Simulation summary

Compound; Space group; Case; Method; Remark; Result; observed
TaGe₂; Fddd, orthorhombic; -; DFT-PBEsol; -; volume 15.9 Å3/atom; TaGe2 (P6222): volume 15.79 Å³/atom (diffraction)
AmI₂; P2₁/c, monoclinic; -; hybrid DFT (HSE06); -; "high-frequency dielectric constant ε∞ 4.83; RI 2.20; birefringence Δn 0.073; reflectance in the transparent region below the gap 0.140; clamped-ion polarisability 15.7 Å³ per formula unit"; -
chalcopyrite AgInS₂; -; F-for-S substitution (F_S), defect formation energy minimized over growth conditions; r2SCAN with HSE06 band edges; -; formation energy (EF = Eg/2) 0.77 eV; -
YSi; P21/m; -; DFT (r2SCAN); -; "yttrium 4d occupation number per atom 2.2; Y 4d-band center vs. EF (occupied states) -2.10 eV; silicon 3p occupation number per atom 3.0; Si 3p-band center vs. EF (occupied states) -3.04 eV"; -
amorphous P2Ti2O9 on 4H-SiC; -; -; r2SCAN with hybrid band edges; a learned potential made the glass; valence band offset (barrier for holes from 4H-SiC into P₂Ti₂O₉) 1.902 eV; -
θ-Al₂O₃; -; vacancy–Mg defect pair (v_O–Mg_Al); PBE0; -; "binding energy of the complex (Mg_Al′ + v_O•• ⇌ (Mg_Al–v_O)•, energy cost of separating the pair) 1.30 eV; binding energy of the complex (Mg_Al′ + v_O× ⇌ (Mg_Al–v_O)′, energy cost of separating the pair) 0.39 eV"; -
Y3ScO6; Cmc21; Cl on O's site, site 8b at 0.16 0.01 0.27; r2SCAN with HSE06 band edges; further charges may be stable; FWHM at 300 K of the luminescence from hole capture by a centre of charge 0 0.63 eV; -
NaGeP; P3m1, trigonal; -; WC; -; electron band mass 0.25 m₀; -
SrCu₄Ag₈; I4/mmm, tetragonal; -; DFT (r2SCAN); -; "ε2^inter(3 eV) 5.8; ε2^inter(5 eV) 3.6"; -
Ba3LaS4; P2/c; -; r2SCAN+rVV10; -; "electric field gradient Vzz at La 1.25 ×10²¹ V/m²; ηQ(La) 0.98; La quadrupolar coupling magnitude 6.22 MHz; highest nuclear quadrupole resonance frequency of lanthanum 1.20 MHz"; -
Sc3Ag2Sn4; C2/m; -; DFT (r2SCAN); -; mean ε2 over 800–2500 nm (interband only, no Drude term) 32; -
YZrZn₂; P4/mmm, tetragonal; -; hybrid DFT (HSE06); -; lowest zone-center optical phonon frequency (negative if imaginary) 117.8 cm⁻¹; -
CaMg₈Rh₄; I4/mmm, tetragonal; -; DFT (r2SCAN); -; resistivity–mean free path product along the worst axis 25.2 ×10⁻¹⁶ Ω m²; -
hollandite-type AgMn₄O₈; -; -; r2SCAN+U; -; "shortest Mn–O bond length 1.88 angstrom; shortest Ag–O bond length 2.43 angstrom"; -
KBa2USe5; Immm; -; r2SCAN+rVV10; -; energy separation to the next valence band of the same spin 0.26 eV; -
fcc Rn; -; -; DFT (LDA); -; median optical transition energy 8.939 eV; -
NbNi₄B₂; Cmmm, orthorhombic; -; DFT (r2SCAN); -; "plasma frequency 4.95 eV; root-mean-square Fermi velocity 3.50 ×10⁵ m/s; ρ·λ 7.85 ×10⁻¹⁶ Ω m²; minimum plasma energy ħω_p 4.80 eV; ħω_p (max) 5.12 eV; resistivity–mean free path product along the best axis 7.51 ×10⁻¹⁶ Ω m²"; -
Tl₃Cd₂NiF₉; P-3m1, trigonal; -; r2SCAN+U; -; energy separation to the next valence band of the same spin 0.00 eV; -
Sr₂MnO₃F; P4/nmm, tetragonal; 300 K; r2SCAN+U; -; "phonon frequency at 50% of cumulative κ_lat (grain size 100 nm) 99 cm⁻¹; phonon frequency at 90% of cumulative κ_lat (grain size 100 nm) 378 cm⁻¹"; -
LiGaI₄; I-4, tetragonal; -; PBEsol+D3(BJ); -; calculated Eg 2.81 eV; -
BaCuScTe₂Se; Cmcm, orthorhombic; electron trapped by its own lattice distortion; r2SCAN+rVV10; no self-trapped carrier was found; polaron stabilization energy 0.00 eV; -
RaTcO₃; P6₃/mmc, hexagonal; -; r2SCAN shifted to the HSE06 gap; -; "ordinary index no at 589 nm (E ⊥ c) 2.52; refractive index along the c axis at 589 nm 2.84"; -
Ti₂VGa; F-43m, cubic; -; DFT (r2SCAN); -; "crystal density 5.63 g/cm3; E_hull (compound itself excluded from the hull) 134 meV/atom; atomization energy per atom 4.44 eV per atom; DOS(EF) 0.50 per eV per atom"; -
Sr₄Ag₃Zn; Pmm2, orthorhombic; -; DFT (r2SCAN); metallic, and in good metals electrons carry most of the heat; "K/G 2.18; P-wave velocity VP 3.10 km/s; shear wave velocity 1.65 km/s; mean sound velocity vm 1.85 km/s; Debye temp. 174 K; theoretical minimum κL 0.36 W/m-K"; -